crystal; symmetry; system; theory; remark; result; observed
orthorhombic NaLaTi2O6 (sodium lanthanum titanate); Cmmm; -; r2SCAN meta-GGA; -; average volume per atom 11.6 Å3/atom; -
orthorhombic CsPtUSe3; Cmcm; -; HSE06 hybrid DFT; -; calculated bandgap 0.00 eV; -
trigonal HfSeS; P3m1; -; HSE06 + SOC; -; intrinsic Seebeck coefficient at 900 K with DOS scattering 545 uV/K; -
tetragonal Cs2CaYbBi2; P-4m2; -; r²SCAN+rVV10 shifted to the HSE06 gap; -; "calculated E_onset − E_g 0.27 eV; threshold energy for direct absorption of 10 per micrometer 2.43 eV; direct optical absorption coefficient α at λ = 589 nm 7.5 per μm; ideal solar cell efficiency for a 0.5 μm thick absorber with direct absorption only 24.7 %"; -
monoclinic C22H18O6; C2; -; r²SCAN+rVV10; -; average volume per atom 9.0 Å3/atom; volume 9.53 Å³/atom (110 K, diffraction)
monoclinic Ca4Ni3C5; C2/m; dilute-limit Al incorporation; r2SCAN meta-GGA; "it replaces Ni; with a chemical potential of -0.28 eV for the replaced atom"; E_sol relative to the pure solute element 0.05 eV; -
Sr3LaV4O12; I4/m; -; r²SCAN+U; -; "4d-projected local density of states at the Fermi level per eV per strontium atom 0.007; 5d-projected local density of states at the Fermi level per eV per lanthanum atom 0.008; 4f-projected local density of states at the Fermi level per eV per lanthanum atom 0.005; 3d-projected local density of states at the Fermi level per eV per vanadium atom 0.29; 2p-projected local density of states at the Fermi level per eV per oxygen atom 0.028"; -
monoclinic Bi(NO3)(SeO3); C2/c; -; r²SCAN+rVV10; -; electron band mass 4.30 m_0; -
epsilon-Bi2O3; Pccn; Cl on O's site, site 8e at 0.13 0.06 0.83; r²SCAN with HSE06 band edges; -; "number of unpaired electrons in the +1 charge state 0.00; number of unpaired electrons in the 0 charge state 1; number of unpaired electrons in the -1 charge state 0.00"; -
NaCl-type dysprosium monophosphide; -; -; r2SCAN meta-GGA; -; "average Dy Bader charge 1.77 e; average P Bader charge -1.77 e"; -
ScTi3N4; Cmmm; -; r²SCAN+DMFT at 600 K, paramagnetic; -; "DMFT mass enhancement 1.18; DMFT electronic specific heat coefficient per formula unit 8.2 mJ/(mol K²); equal-time local moment from DMFT 1.409 μB; long-time local moment from DMFT 0.11 μB; DMFT gap in the paramagnetic phase 0.0 eV"; -
triclinic La[B(OH)4](SO4)·H2O; P-1; -; HSE06 hybrid DFT; -; calculated bandgap 7.75 eV; -
tetragonal ScZr3; P4/mmm; -; HSE06 hybrid DFT; -; lowest zone-centre optic mode frequency (negative when imaginary) 95.88 cm-1; -
MgZr4S8; C2/m; -; r2SCAN meta-GGA; -; "width of the photon-energy range with hyperbolic dispersion 0.93 eV; average interband dielectric loss factor ε″ over the 800–2500 nm band 0.57"; -
GdPt2Si2; P4/nmm; -; r2SCAN meta-GGA; -; "pressure coefficient of the highest-frequency mode 5.8 cm-1/GPa; γ_i of the highest-frequency mode 2.45; γ_min for phonon modes with ω ≥ 50 cm-1 1.6; elastic bulk modulus 164 GPa"; -
rhombohedral RhIr2Pd; R-3m; -; r2SCAN meta-GGA; -; "mean Rh Bader volume 13.0 Å^3; mean Ir Bader volume 15.1 Å^3; mean Pd Bader volume 13.7 Å^3"; -
trigonal ordered MgTe0.5Se0.5; P3m1; Li_Mg, 1a site at x = 0, y = 0, z = 0, growth conditions giving the lowest defect formation energy; r²SCAN+rVV10 with HSE06 band edges; further charges may be stable; "ΔE_f(q = 0) with the Fermi energy at the VBM 1.08 eV; ΔE_f(q = -1) with the Fermi energy at the VBM 1.62 eV"; -
monoclinic Al2B4AsP3Sb2; Cm; -; DFT (PBEsol); -; bulk modulus B 105 GPa; -
orthorhombic CrAs2 (chromium diarsenide); Pnnm; AFM ↑↓↑↓; HSE06 hybrid DFT; -; largest local magnetic moment (spin contribution) 2.125 μB; -
hexagonal Y2Au3Ga6; P-62m; -; r2SCAN meta-GGA; -; "wavelength of the reflectance dip 560 nm; minimum reflectance of the dip 50 %"; -
Rb6ZnCl8; R-3; -; r²SCAN+rVV10; -; formation enthalpy -2.09 eV/atom; -
AuSb2Xe2F12; P-1; -; a test of r²SCAN+rVV10's magnetic order (no splitting calculated); -; mean AM spin splitting at the HSE06 level 0.000 eV; -
LaNi2In5; Immm; -; r2SCAN meta-GGA; -; "width of the photon-energy range with hyperbolic dispersion 0.00 eV; average interband dielectric loss factor ε″ over the 800–2500 nm band 33"; -
tetragonal MoRh2Cu; I4/mmm; -; DFT (PBEsol); -; "lowest zone-centre optic mode frequency (negative when imaginary) 164.2 cm-1; e-ph resistivity at 300 K (I ∥ ab) 12.82 μΩ·cm; 300 K lattice-scattering resistivity along c 11.08 μΩ·cm; e-ph coupling constant 0.320; mean free path of electrons at 300 K 8.275 nm"; -